DFT results

| formula | symmetry | case | theory | remark | result | measured |
|---|---|---|---|---|---|---|
| GdY7O12 | I212121 | temp. 300 K | r²SCAN | - | κL,a 11 W m-1 K-1; LTC along the b-axis 10 W m-1 K-1; κL along c 11 W m-1 K-1 | - |
| AsSe2 | C2 | O replacing Se, 4c site at fractional coordinates (0.2, 0.38, 0.35), growth optimized for forming this defect | r2SCAN+rVV10 with HSE06 band edges | further charges may be stable | formation energy (charge 0, Fermi level at VBM) 0.54 eV | - |
| Y3Re2O10 | C2/m | - | r²SCAN | - | m*_DOS (electrons) 5.4 m0; effective conduction band density of states (300 K) 3.2e+20 per cm³; separation between the lowest conduction band and the next one of the same spin 0.27 eV; effective mass of a hole (m*h) 7.3 m0; m*_DOS,h 5.1 m0; Nv at room temperature 2.9e+20 per cm³ | - |
| Sn2TeSe6 | C2/m | Fe on Sn's site | r2SCAN+rVV10 with HSE06 band edges | further charges may be stable | trap level Et − Ev (0/-) 0.30 eV; trap depth Ec − Et (0/-) 0.29 eV | - |
| PbZnSn2Cl8 | P-1 | - | r2SCAN+rVV10 | - | electron effective mass at 12° from [110] 0.60 m0; electron effective mass at 18° from [1−10] 3.1 m0; electron mass 9° off the ab-plane normal 4.2 m0 | - |
| Hg0.0625Mg0.9375Se/MgS0.25Se0.75 on InP(001) | - | - | HSE06 + SOC | - | conduction band offset (MgS0.25Se0.75 relative to Hg0.0625Mg0.9375Se) 0.236 eV; valence band offset (Hg0.0625Mg0.9375Se relative to MgS0.25Se0.75) 0.257 eV; theoretical energy gap of Hg0.0625Mg0.9375Se 3.130 eV; theoretical energy gap of MgS0.25Se0.75 3.623 eV | - |
| AgCu2PS4 | I-42m | - | r²SCAN | - | first-neighbor distance r(P–S) 2.08 Å; first-neighbor distance r(Cu–S) 2.30 Å; first-neighbor distance r(Ag–S) 2.55 Å | - |
| Sr3MgPtO6 | R-3c | O vacancy, in the growth that favours it most | r2SCAN with HSE06 band edges | further charges may be stable | formation energy (charge +2, Fermi level at VBM) -0.12 eV; formation energy (charge +1, Fermi level at VBM) 0.29 eV; formation energy (charge 0, Fermi level at VBM) 1.72 eV | - |
| MgNi2Ga | P4/mmm | - | TM | - | mean atomic volume 12.4 A^3/atom | - |
| Al5PSb4 | R3m | under an applied pressure of 4.5 GPa | r²SCAN | - | theoretical band gap 0.78 eV | - |
| Rb2HPO4·2H2O | P21/c | - | r²SCAN | - | static dielectric constant κ 7.1 | - |
| BaSrLa2 | P4mm | - | r²SCAN | - | absorption cross section per unit volume of a small sphere in water from 400 to 700 nm 31 μm²/μm³; absorption cross section per unit volume of a small sphere in water from 700 to 1350 nm 5.1 μm²/μm³ | - |
| Li3SmAt6 | C2/m | - | HSE06 | 4f levels left out | theoretical band gap 3.40 eV | - |
| Ca2Rh5SiB2 | P4/mbm | - | r²SCAN | - | CIE 1976 lightness 73; a* value -2; CIELAB b* 6; CIELAB chroma C* 6 | - |
| KHg2UCl6 | Fm-3m | - | r2SCAN+U | - | convex hull distance ΔE_hull 142 meV atom⁻¹; ρ 4.06 g/cm3 | - |
| Hf2OS3 | P21/m | - | r2SCAN+rVV10 | - | magnetic moment per atom 0.00 μB per atom | - |
| ThCoSi3 | I4mm | - | r²SCAN | - | E_f -0.64 eV atom⁻¹ | - |
| Sr2BiInO6 | P21/c | - | r²SCAN | - | E_f -2.15 eV atom⁻¹ | - |
| Ta4AlC3 | P63/mmc | - | RPBE | - | bulk modulus B 227 GPa | bulk modulus 261 GPa (powder, anvil cell compression) |
| B5PAs2Sb2 | Imm2 | - | PET-OMat-S (machine-learned potential) | - | E_f 0.16 eV atom⁻¹ | - |
| CuInP2Se6 | P-31c | - | r2SCAN+rVV10 | - | theoretical band gap 0.53 eV | - |
| Ar(111) with a HfH2(101) overlayer, lattice match 4 | - | - | r2SCAN+rVV10 | - | shortest nearest-neighbour distance across the interface 3.25 Å; interface dipole barrier 0.251 eV | - |
| Ni3Ag2Cu2 | C2/m | - | HSE06 | doubtful: it relaxed to a cell whose proportions differ from the given one's by over 8% | magnetic moment per atom 0.40 μB per atom | - |
| KAg2SbS4 | I-42m | - | r²SCAN | - | powder SHG coefficient 20.0 pm/V; max. d_SHG (all polarizations parallel) 27.3 pm/V; Miller's ratio 0.154 pm/V | - |